Calculated properties

According to HSE06 with spin–orbit coupling, electrons in orthorhombic La3 O7 Ta1 (Cmmm) has an absolute Seebeck coefficient S(T = 300 K) at doping level N = 1e+18 cm⁻³ of -580 μV K⁻¹, an absolute Seebeck coefficient S(T = 300 K) at doping level N = 1e+19 cm⁻³ of -384 μV K⁻¹, an absolute Seebeck coefficient S(T = 300 K) at doping level N = 1e+20 cm⁻³ of -201 μV K⁻¹ and an absolute Seebeck coefficient S(T = 300 K) at doping level N = 1e+21 cm⁻³ of -46 μV K⁻¹.

According to r2SCAN meta-GGA, orthorhombic Mo3 Ta2 V3 (Immm) has an optical absorption per unit volume of a small spherical particle in water between 400 and 700 nm of 11 μm²/μm³ and an optical absorption per unit volume of a small spherical particle in water between 700 and 1350 nm of 4.0 μm²/μm³.

According to r2SCAN+rVV10, hexagonal Cs1 Po2 U1 (P63/mmc) has a conduction-band effective mass of 0.40 m_e.

According to r2SCAN meta-GGA, YWO4Cl (C2/m) has an electron occupation of the 3p subshell per chlorine atom of 5.5 and a centre of gravity of the occupied Cl 3p states with respect to the top of the valence band of -1.02 eV.

At the Stillinger-Weber (force field) level, Hg3ZnS2Se2 (P3m1) (+1% uniaxial strain along [1-100]) shows an atomic volume of 25.2 A^3/atom.

At the r2SCAN+rVV10 level, amorphous Si32Al31B31Zr6 oxide (remark: a learned potential made the glass) shows a ρ of 2.547 g cm⁻³, a modulus of elasticity of 66.424 GPa, an average cation coordination number of 3.911, a mean bond length of 1.656 Å and an energy of formation of -2.917 eV per atom.

At the r2SCAN meta-GGA level, monoclinic Pd8 Ti2 V1 (C2/m) shows a closest Ti–Pd contact distance of 2.61 Å and a closest V–Pd contact distance of 2.70 Å.

At the r2SCAN+D3 level, HoVO4 (I41/amd) (remark: 4f levels left out) shows a calculated band gap of 3.34 eV. Measurements on it find a band gap of 3.79 eV (optical absorption).

According to HSE06 hybrid DFT, hexagonal Cu1 Se7 Sn1 Y3 (P63) has a calculated band gap of 2.00 eV.

At the HSE06 with spin–orbit coupling level, electrons in orthorhombic Ba1 Ca1 Pb1 (Pnma) shows an absolute Seebeck coefficient S(T = 300 K) at doping level N = 1e+18 cm⁻³ of -372 μV K⁻¹, an absolute Seebeck coefficient S(T = 300 K) at doping level N = 1e+19 cm⁻³ of -182 μV K⁻¹, an absolute Seebeck coefficient S(T = 300 K) at doping level N = 1e+20 cm⁻³ of -53 μV K⁻¹ and an absolute Seebeck coefficient S(T = 300 K) at doping level N = 1e+21 cm⁻³ of -49 μV K⁻¹.

At the r2SCAN+rVV10 level, monoclinic C11H14BrNO3 (P21) shows an average Bader volume of C of 8.3 Å^3, an average Bader volume of H of 6.4 Å^3, an average Bader volume of O of 14.1 Å^3, an average Bader volume of N of 23.4 Å^3 and an average Bader volume of Br of 37.8 Å^3.

According to r2SCAN meta-GGA, trigonal Ag1 Cu2 Sb2 Sr1 (P-3m1) has an unscreened intraband plasma energy of 3.40 eV, a minimum Drude plasma frequency over polarization directions of 2.24 eV, an energy of the lowest-lying plasmon of 13.01 eV, an absorptance averaged over the solar spectrum in the opaque limit of 55 %, a luminous transmittance T_lum for a 10 nm thin film of 35 % and a bandwidth of hyperbolic dispersion of 0.20 eV.